Calculated properties

Within r²SCAN+rVV10, Cs1 Nb1 S2 in P6₃/mmc, #194 is found to have a net magnetic moment μ of 0.00 μB per atom.

Within r²SCAN, of the electrons alone, at long wavelengths, Zr3SnO8 in P2 is found to have an index of refraction of 2.136 and a double refraction of 0.089.

Al1 Ga1 N3 Sc1 in I4mm, #107 ([110]–[001] shear strain: +4.5%) was studied in WC, where its computed direct band gap equals 0.717 eV.

Within GGA-PBEsol, a (010) slab of O4 Si1 Sn1 in Cmmm, #65 (slab thickness = 9.7 Å) is found to have a nearest-neighbor distance averaged over all atoms of 1.853 angstrom, a height difference between the highest and lowest nuclei in the film of 8.775 angstrom and a closest atom–atom distance of 1.735 angstrom.

Within GGA-PBEsol, NiAs-type CuSn is found to have a cell volume per atom of 18.3 Å^3/atom. When CuSn (P63/mmc) is measured, the volume is 19.33 Å³/atom (diffraction).

Hg1 Te2 Zn1 in P3m1, #156 was studied in PET-OMAD-S (machine-learned potential), where its lowest optical-branch frequency at the BZ center (negative for an imaginary mode) equals 24.40 1/cm.

Within r2SCAN meta-GGA, Er3 Ni1 Si3 in C2/m, #12 is found to have an incompressibility of 107 GPa.

Within rev-vdW-DF2, an isolated sheet of S6 Sn1 Ta1 Ti1 in R3, #146 (number of layers: 1) is found to have a cleavage energy of 0.34 J/m².

Within r2SCAN meta-GGA, Al1 Ba2 Mo1 O6 in Fm-3m, #225 is found to have a crystal density of 6.58 g/cc, a cohesive energy E_c of 5.92 eV atom⁻¹ and a DOS at the Fermi level of 0.39 per eV per atom.

Within r²SCAN+rVV10, an isolated sheet of rhombohedral tungsten(IV) sulfide (layer count 2) is found to have a cleavage energy of 0.37 J/m².

RbAgHgO2 in C2/c (no spin) was studied in r²SCAN+rVV10, where its crystal density equals 6.93 g/cc and its cohesive energy E_c equals 2.85 eV atom⁻¹.

Cl1 H3 Si5 in P3, #143 was studied in a calculation of effective masses (r²SCAN on HSE06+D3's structure, without spin-orbit coupling), where its mean hole effective mass m_h* equals 0.73 m₀, its conduction-band density of states effective mass equals 3.33 m₀, its electron effective mass in the lightest direction equals 0.24 m₀, its m*_e along the heaviest axis equals 48.57 m₀, its splitting between the lowest and next conduction bands at the conduction band minimum equals 0.86 eV and its hole DOS mass equals 1.57 m₀.

Within GGA-PBE, PdCuZn2 in Fm-3m is found to have a cell volume per atom of 13.8 Å^3/atom.

Within r2SCAN meta-GGA, Cu1 Hg1 Zr2 in Fm-3m, #225 is found to have a crystal density of 9.43 g/cc, a cohesive energy E_c of 4.03 eV atom⁻¹ and a DOS at the Fermi level of 0.72 per eV per atom.

dilead trioxide in Pcca, #54 was studied in HSE06 hybrid DFT, where its computed minimum direct energy gap equals 1.02 eV.

Within r²SCAN+rVV10, F6 Hf1 Mg1 in R-3, #148 is found to have a min. optical phonon freq. (Γ point) of 113 1/cm and a maximum zone-center phonon frequency with LO-TO splitting of 647 1/cm.

B4 Hf1 Sc1 in Pmmm, #47 was studied in GGA-PBEsol, where its computed VBM–CBM gap equals 0.00 eV.

B2 CoAl in Pm-3m was studied in GGA-PBEsol (remark: without LO-TO splitting), where its highest-frequency Γ mode without LO–TO splitting equals 340 1/cm.

Ga1 Sc4 Zn1 in P4mm, #99 was studied in r2SCAN meta-GGA, where its cell volume per atom equals 21.4 Å^3/atom.

F7 Tl3 Zr1 in Fmm2, #42 was studied in PBE0, where its computed minimum direct energy gap equals 5.81 eV, its computed fundamental gap including spin–orbit effects equals 5.46 eV, its crystal density equals 6.34 g/cc and its ΔE vs. competing phases equals 16 meV/atom.

Within r²SCAN+D3(BJ), cubic perovskite barium metastannate is found to have a longitudinal sound speed in the polycrystalline material of 6.554 km s⁻¹, a polycrystalline transverse sound velocity of 3.841 km s⁻¹ and a Debye temperature (elastic) of 526.3 K. When it is measured, the longitudinal speed of sound is 6150 m/s (cubic, single crystal, 298 K, flux-grown), the transverse speed of sound is 3814 m/s (ceramic, 95% dense, ultrasonic pulse-echo) and the Debye temperature is 522 K (ceramic, from elastic constants, 95% dense, ultrasonic pulse-echo).

Au1 Ge1 Lu1 in P6₃mc, #186 was studied in r2SCAN meta-GGA, where its crystal density equals 11.55 g/cc, its ΔE vs. competing phases equals 51 meV/atom, its cohesive energy E_c equals 4.65 eV atom⁻¹ and its DOS at the Fermi level equals 0.078 per eV per atom.

TaNb5P6 in Cm was studied in r2SCAN meta-GGA, where its E_form equals -1.09 eV atom⁻¹.

Within r²SCAN+rVV10, Mn3 O6 Sb1 in P1, #1 (remark: the magnetic order is undecided) is found to have a max. atomic moment of 4.05 Bohr magnetons, a saturation magnetisation μ_0M_s of 0.00 T and a min(E_non-FM) − E_FM of -48 meV per magnetic atom.

BaGdGa in Pnma was studied in PBE+U, where its max. atomic spin moment m_s equals 7.020 Bohr magnetons.

Ir1 Ni1 in P-3m1, #164 was studied in LDA (VWN), where its D(E) averaged from about 0.2 eV below to about 0.2 eV above E_F equals 1.523 states/eV per atom, its ⟨v_F⟩ equals 2.790 10⁵ m/s and its max. atomic spin moment m_s equals 0.000 Bohr magnetons.

Within HSE06 hybrid DFT, Cu3 Sc1 Se3 in R-3, #148 is found to have a net magnetic moment μ of 0.00 μB per atom.

Nd3CuSnS7 in P63 was studied in r2SCAN meta-GGA, where its cell volume per atom equals 22.8 Å^3/atom.

Within r²SCANh, Ba3CdON2 in P4/mmm is found to have a computed VBM–CBM gap of 1.13 eV.

Ba3 Pb5 S8 in R3m, #160 was studied in r²SCAN+rVV10, where its max(⟨m_e*⟩, ⟨m_h*⟩) equals 0.38 m₀.

Within r2SCAN meta-GGA, Ni1 O6 W2 in P4₂/mnm, #136 is found to have a crystal density of 9.03 g/cc.

Within r²SCAN+rVV10, Ag1 Ba1 N1 in I4/mmm, #139 is found to have a crystal density of 6.31 g/cc, a ΔE vs. competing phases of 167 meV/atom, a cohesive energy E_c of 3.73 eV atom⁻¹ and a DOS at the Fermi level of 0.08 per eV per atom.